Computed values

compound  symmetry  system  functional  remark  result  expt.
MgIrF6  R-3  -  r2SCAN meta-GGA  -  electron effective mass 15.00 m_e  -
amorphous Fe60B28Ni12  -  -  r2SCAN meta-GGA  a learned potential made the glass  harmonic heat capacity (100 K) 0.228 J/(g K); harmonic heat capacity (150 K) 0.334 J/(g K); harmonic heat capacity (200 K) 0.401 J/(g K); harmonic heat capacity (250 K) 0.446 J/(g K); harmonic heat capacity (300 K) 0.476 J/(g K); harmonic heat capacity (400 K) 0.512 J/(g K)  -
IrSc/a-Al2O3  -  -  r2SCAN meta-GGA  a learned potential made the glass; this method failed a lab check: effective work function on HfO₂  effective work function 3.614 eV  -
C4H20MnN4O18V6  P-1, No. 2  -  r2SCAN+U+rVV10  -  field gradient Vzz (Mn) 1.80 ×10²¹ V/m²; field gradient's asymmetry (Mn) 0.78; quadrupole coupling size (Mn) 14.4 MHz; highest NQR line (Mn) 3.94 MHz  -
BaLi2SiTe4 (100)  I-42m, No. 121  7.5 Å thick film  DFT (PBEsol)  -  surface energy 0.30 J/m2  -
SCl7I  P1, No. 1  -  HSE06+D3  -  calculated least direct gap 3.06 eV; density 2.62 g/cm³; energy above competing phases 19 meV/atom  -
Mn3Ca/a-SiO2  -  -  r2SCAN with HSE06 band edges  a learned potential made the glass; doubtful  hole barrier 6.265 eV  -
NiThPH  P4/nmm, No. 129  -  r2SCAN meta-GGA  -  field gradient Vzz (Th) 13.0 ×10²¹ V/m²; field gradient's asymmetry (Th) 0.00; quadrupole coupling size (Th) 978 MHz; highest NQR line (Th) 293 MHz; field gradient Vzz (Ni) 2.30 ×10²¹ V/m²; field gradient's asymmetry (Ni) 0.00  -
Sn2Te3  R-3m, No. 166  -  Eliashberg theory (on r2SCAN's linear response, with PBEsol's spin-orbit correction)  -  Sommerfeld coefficient γ in r2SCAN, with any correction for spin-orbit coupling 11.40 mJ/(mol K²); superconducting temperature by anisotropic Eliashberg theory in r2SCAN, with any correction for spin-orbit coupling 3.0 K; electron-phonon coupling λ 0.83; superconducting temperature by isotropic Eliashberg theory 2.8 K; spread of the superconducting gap over the Fermi surface in r2SCAN, with any correction for spin-orbit coupling 36 %; London penetration depth without defects in r2SCAN, with any correction for spin-orbit coupling 80 nm  -
TiIrRhIn  I-4m2  Sn substituting for In, 1 in 8  r2SCAN meta-GGA  -  lattice constant a 4.202 Å; lattice constant c 7.061 Å; mean distance from the doped site to its 12 nearest neighbours 2.817 Å; change in volume per atom 0.038 %  -
Pt4Rh2W  C2/m, No. 12  -  r2SCAN meta-GGA  -  states at the Fermi level 0.77 per eV per atom  -
C6H14ClNO  P21, No. 4  -  r2SCAN+rVV10  -  hole mass (along b) 4.6 m_e  -
GaRhLi2  F-43m, No. 216  -  optB88-vdW  -  volume 13.5 Å³/atom  volume 13.72 Å³/atom (diffraction)
elpasolite CrNaK2F6  -  -  r2SCAN + spin-orbit coupling  -  orbital moments (spins along a, Cr) -0.025 μB  -
PdGe on InGaAs2(001)  -  -  r2SCAN meta-GGA  -  interface energy 0.76 J/m²  -
Zn3SSe2  I-4m2, No. 119  (001) plane strained biaxially by +2.4%  GW (G0W0@r2SCAN)  -  calculated band gap 2.64 eV  -
MnFe3Cr2P6O24  P1, No. 1  -  r2SCAN+U  -  hole mass (at 4° from [1−1−1]) 7.0 m_e; hole mass (at 14° from [11−1]) 33 m_e  -
LaMg(110) covered by LaH2(110)  -  -  r2SCAN+rVV10  -  work of separation 1.50 J/m²; shortest distance across 2.43 Å; contact potential -1.61 eV  -
SnYF7  P21/c, No. 14  -  r2SCAN meta-GGA  -  shear modulus 36.5 GPa; Young's modulus 89.1 GPa; Poisson ratio 0.22; density 4.33 g/cm³; hydrostatic bulk modulus 51.3 GPa; universal anisotropy index 2.0  -
Ir4HfY2Si3  P-4m2, No. 115  -  r2SCAN meta-GGA  -  field gradient Vzz (Y) 3.87 ×10²¹ V/m²; field gradient's asymmetry (Y) 0.09; field gradient's asymmetry (Hf) 0.00  -
SnZn2Se4  I-4, No. 82  vacancy on the Zn sublattice, 2a position (0, 0, 0), optimal growth conditions for forming this defect  r2SCAN+rVV10 with HSE06 band edges  further charges may be stable  formation energy with Fermi level in mid gap 1.40 eV  -
Zn2Ni3Mn  P4/mmm, No. 123  -  r2SCAN meta-GGA  -  states at the Fermi level per eV per atom of its element (Mn 3d) 0.25; states at the Fermi level per eV per atom of its element (Ni 3d) 0.37; states at the Fermi level per eV per atom of its element (Zn 3d) 0.009  -
PaOSBr  R3m, No. 160  -  HSE06 hybrid DFT  -  calculated band gap 2.60 eV  -
Co6FeCr  P-6m2, No. 187  -  r2SCAN meta-GGA  -  density 8.68 g/cm³  -